[r2SCAN meta-GGA] orthorhombic CuSr [Pnma]: Drude plasma frequency = 3.77 eV, rms band velocity at the Fermi level = 5.36 ×10⁵ m/s, ρ_0λ product = 19.6 ×10⁻¹⁶ Ω m², smallest intraband plasma frequency = 3.18 eV, Drude plasma energy (maximum over directions) = 4.18 eV, electrical resistivity times electron mean free path (ρ·λ) for transport along the best axis = 16.0 ×10⁻¹⁶ Ω m²
[r2SCAN meta-GGA] monoclinic InNaO8W2 [P2/c], (010) surface plane, terminated by 4 O over NaIn, from the bulk band edges: E_vac − E_CBM = 3.6 eV
[HSE06 hybrid DFT] monoclinic Br4KOV [C2]: computed monolayer band gap = 1.84 eV
[r2SCAN meta-GGA] Cs2Pb(OH)6 [R-3]: nearest-neighbour bond length d(O–H) = 0.97 Å, nearest-neighbour bond length d(Pb–O) = 2.20 Å, nearest-neighbour bond length d(Cs–O) = 3.03 Å
[r2SCAN meta-GGA] Pb3Zn3(TeO6)(PO4)2 [P321]: average volume per atom = 14 Å3/atom; vs experiment: volume 13.74 Å³/atom (293 K, diffraction)
[DFT (PBEsol)] trigonal Ca3S2Se [P-3m1], -1.2% biaxial strain in the (10-10) plane (remark: without LO-TO splitting): ω_max(Γ) = 310 cm-1
[HSE06 hybrid DFT] tetragonal CaS5Sr4 [I4/mmm]: C13 = 20.53 GPa, C33 = 117.6 GPa, C44 = 28.73 GPa, polycrystalline Poisson's ratio ν (Hill average) = 0.226, longitudinal sound speed in the polycrystalline material = 5.399 km s⁻¹, polycrystalline transverse sound velocity = 3.213 km s⁻¹
[GLLB-SC] chalcopyrite CuGaTe2, -0.5% uniaxial strain along [110]: m_e* = 0.07 m0
[r2SCAN meta-GGA] monoclinic As2CaHfO8 [C2/m]: dE_g/dP = 12.0 meV/GPa, computed band gap volume deformation potential = -0.63 eV, computed derivative of the smallest direct gap with respect to ln V = -0.49 eV, B = 52.1 GPa
[HSE06 hybrid DFT] monoclinic Tb2Te6Tl3Y [C2/m] (remark: 4f levels left out): computed E_g^dir = 1.65 eV, computed band gap with SOC = 0.84 eV, computed SOC-corrected minimum direct gap = 1.41 eV
[DFT (PBEsol)] VRh2Ga [Fm-3m]: frequency of the lowest Γ-point optical mode (negative values denote imaginary frequencies) = 138.7 cm-1
[DFT-LDA] tetragonal Al2As5Ga3 [I-4m2], (100) surface plane, 4.0 Å film: surface ionisation energy = 5.5 eV
[r2SCAN+rVV10 with HSE06 band edges] AgCuCdSnSe4 [I-4], Al on Sn's site: ε(0/−) − E_v = 0.03 eV, E_c − ε(0/−) = 0.58 eV
[r2SCAN+rVV10] rhombohedral Br6HgIn2Zr [R3]: m_e* in the ab plane = 6.4 m0, effective electron mass in the c direction = 3.8 m0
[r2SCAN meta-GGA] monoclinic Cu47MgSn16 [Cm], isolated Mg impurity (remark: with the Mg on Sn): dopant heat of solution ΔH_sol = -0.29 eV, E_sol(dopant) at the solubility limit = 0.42 eV, solute misfit volume ΔV = -3.7 Å3, dopant–vacancy binding energy = -0.06 eV
[r2SCAN+rVV10] amorphous Al51Si20Y15La14 oxide (remark: a learned potential made the glass): density d = 3.90 g/cm3